Calculated properties

Calculations on cubic Li2S with DFT (PBEsol) yield a lowest optical phonon at the zone centre (negative if imaginary) of 337.1 cm⁻¹, a mean lattice thermal conductivity at 300 K of 13.59 W/(m K) and a mean lattice thermal conductivity at 300 K with a single isotope of each element of 14.18 W/(m K).
With PW91, we obtain for Al4Ga3P5As2 [#160] a mean electron effective mass of 0.39 m_e.
Calculations on Cs2MnSnTe4 [#70] with DFT (PBE) yield a volume of 44.2 Å³/atom. Measurements on Cs2MnSnTe4 (Fddd) find a volume of 41.67 Å³/atom (diffraction).
Calculations on BaTl3Ge [#107] with DFT (PBEsol) yield a volume of 29.9 Å³/atom.
Calculations on SrAg2Tl [#225] with DFT (r2SCAN) yield a density of 8.55 g/cm³, an energy above competing phases of 133 meV/atom, a cohesive energy of 2.57 eV/atom and a states at Fermi level of 0.49 per eV per atom.
With DFT (r2SCAN), we obtain for Sr4Ti5P2O9 [#127] (remark: the magnetic order is undecided) a net magnetic moment of 0.04 μB/atom.
Calculations on ZrNI [#15] with r2SCAN+rVV10 yield a lowest optical vibration of 27 cm⁻¹ and a highest vibration at Γ, with the longitudinal shift of 657 cm⁻¹.
With DFT (PBE), we obtain for Ag (under +3% shear between [110] and [001]) a computed band gap of 0.00 eV. Experimentally, unstrained Ag (Fm-3m) has a band gap of 0 eV (a metal, no gap).